Crystal & Symmetry & Case & measured & Method & Remark & Result \\
\hline
NaZnInCl6 & P-31c & - & - & r2SCAN+rVV10 & - & computed minimum vertical gap between the valence and conduction bands 4.32 eV \\
CaAg3F12 & R-3c & - & - & DFT-r2SCAN & - & volume magnetization μ_0M 0.044 T; spin polarisation at the Fermi level -100 % \\
La3AlO & Cmcm & - & - & r2SCAN+rVV10 & - & oxygen 2p occupation number per atom 4.7; occupied O 2p band center relative to the Fermi level -5.02 eV \\
Mg3Pt4B3 & I-43d & - & - & DFT-r2SCAN & - & orbital-resolved DOS at E_F for Pt 5d (eV⁻¹ per Pt atom) 0.082; orbital-resolved DOS at E_F for B 2p (eV⁻¹ per B atom) 0.16 \\
Fr2USe4 & I4/mmm & - & - & r2SCAN+rVV10 shifted to the HSE06 gap & - & computed optical absorption onset relative to E_g 0.02 eV; lowest photon energy with direct absorption coefficient α_dir ≥ 10 μm⁻¹ 1.07 eV; direct contribution to the absorption coefficient at 589 nm 18 per μm; ideal solar cell efficiency for a 0.5 μm thick absorber with direct absorption only 30.1 % \\
Sc4CuIn3 & P4/mmm & - & - & DFT-r2SCAN & - & maximum integrated spin magnetization within an atomic sphere 0.37 μ_B \\
Li4BaAg2 & P42/mnm & - & - & DFT-r2SCAN & - & abs(C_Q) for Ba 14.8 MHz; highest zero-field quadrupole resonance frequency of the Ba nuclei 8.14 MHz; electric field gradient (EFG) V_zz at silver nuclei 7.74 ×10²¹ V/m²; η of the EFG at Ag 0.48 \\
Dy2Fe17C3 & R-3m & - & - & DFT-r2SCAN & - & minimum iron–carbon bond distance d_min 1.88 Å; NN Fe–Fe separation 2.41 Å; minimum dysprosium–carbon bond distance d_min 2.51 Å \\
calcium pyrotantalate & Fd-3m & bismuth substitutional on calcium (Bi_Ca), 1/8 substitution & - & DFT-HSE06 & - & computed widest DOS gap near the Fermi level E_F 3.264 eV; computed energy separation between the highest filled and lowest empty states 0.000 eV \\
ordered Sn0.5Ge0.5F3 & Fm-3m & - & - & DFT-r2SCAN & - & atomic volume 18.4 Å³ per atom \\
GdMn3V4O12 & R-3 & - & - & r2SCAN+U & - & minimum vanadium–oxygen bond distance d_min 1.96 Å; minimum manganese–oxygen bond distance d_min 1.97 Å; minimum gadolinium–oxygen bond distance d_min 2.59 Å \\
Ba2DyCu4O8 & Cmmm & - & - & DFT-r2SCAN & - & oxygen 2p occupation number per atom 5.1; occupied O 2p band center relative to the Fermi level -3.18 eV \\
CrNb2CN2 & Immm & +3% (010) biaxial strain, out-of-plane dimension fixed & - & DFT-PBEsol & - & net magnetization 0.00 Bohr magnetons per atom \\
V3Si0.5Sn0.5 & Pm-3n & disordered solid solution & - & DFT-r2SCAN & - & heat of formation -0.31 eV atom⁻¹ \\
2D heterostructure PtSeS/WTe2 & - & - & - & r2SCAN+rVV10 with HSE06 band edges & unreliable, as it has next to no gap; this method failed a lab check: barrier for holes & barrier height for holes going from WTe2 to PtSeS 1.786 eV \\
MnP-type RhSb(101) surface & - & - & - & DFT-r2SCAN & - & specific surface energy 0.97 J/m² \\
Hf2InSi2 & Immm & - & - & DFT-r2SCAN & - & atomic volume 18.0 Å³ per atom \\
Mo3ZrS7Te & Pm & on the lattice of Mo3VS7Te & - & r2SCAN+D3(BJ) & - & D(E) averaged from about 0.4 eV below to about 0.4 eV above E_F 0.331 states/eV per atom \\
Fe4Ir(321) surface & I4/m & - & - & DFT-r2SCAN & - & workfunction 4.19 eV \\
Ca2Pt3ZnGe4 & P-4m2 & - & - & DFT-r2SCAN & - & real part of the dielectric function at 633 nm -7.3; imaginary permittivity ε″ at 633 nm 13 \\
YTiAsO & P4/nmm & - & - & DFT-r2SCAN & - & single-crystal elastic constant C11 172 GPa; single-crystal elastic constant C12 75.7 GPa; single-crystal elastic constant C13 56.5 GPa; single-crystal elastic constant C33 136 GPa; single-crystal elastic constant C44 38.2 GPa; single-crystal elastic constant C66 68.0 GPa \\
Pb4SbBiO & I4mm & - & - & DFT-r2SCAN & - & atomic volume 29.3 Å³ per atom \\
ordered PbSe0.25Te0.75 & R-3m & - & - & DFT-HSE06 & - & computed minimum direct energy gap 1.093 eV \\
Y3Zr2N4 & P-3m1 & - & - & DFT-r2SCAN & - & ε_misfit on ZnO(0001) (best match with symmetry retained) 3.7 %; smallest commensurate supercell area on ZnO(0001) with strain ≤ 2% 118 Å²; misfit strain for the best simple symmetry-preserving match to ZnO(0001) 3.7 %; epitaxial strain on ZnO(0001) (best simple match) 3.7 % \\
ScFeAl5 & P4/mmm & Os substituting for Fe, 1 in 4 & - & DFT-PBEsol & - & substitution energy -0.20 eV \\
GeTe & P63mc & - & GeTe (distorted rock salt, R3m): band gap = 0.6 eV & r2SCAN+rVV10 & - & computed band-gap energy 0.00 eV \\
Au3Ru2Mo3O15 & P3 & - & - & DFT-r2SCAN & - & heat of formation -1.33 eV atom⁻¹ \\
BaTi6O13 & P-1 & gap: HSE06, wavelength: 589, thickness: 500 & - & r2SCAN with independent particles and HSE06's gap & - & spread in the absorption edge across light polarizations 0.07 eV; absorption coefficient at 589 nm 0.00 per μm; maximum theoretical power conversion efficiency (PCE) of a solar absorber layer 500 nm thick 0.0 %; electronic contribution to the relative permittivity at the independent-particle level 5.11; Abbe number V_d 21.8 \\
BaZnBiH & P3m1 & - & - & MACE-MPA-0 (machine-learned potential) & - & heat of formation -0.59 eV atom⁻¹ \\
Ba(ClO4)2·3H2O & P63/m & electron transport & - & r2SCAN+SOC & - & S at carrier concentration 1e+18 cm⁻³ and T = 600 K -506 μV K⁻¹; S at carrier concentration 1e+19 cm⁻³ and T = 600 K -310 μV K⁻¹; S at carrier concentration 1e+20 cm⁻³ and T = 600 K -133 μV K⁻¹ \\
Na2PtC6N6 & P-31m & +1.5% biaxial strain in the (0001) plane, other dimensions held & - & DFT-r2SCAN & - & strain energy 0.495 meV/atom; half-trace of the in-plane stress tensor (compression negative) 0.587 GPa \\
film of trigonal CaMg2As2 (10-11) on tetragonal AlInP2 (100) [zincblende (110)] & - & - & - & r2SCAN+rVV10 with HSE06 band edges & - & barrier height for holes going from CaMg2As2 to AlInP2 0.52 eV; barrier height for electrons going from AlInP2 to CaMg2As2 0.18 eV \\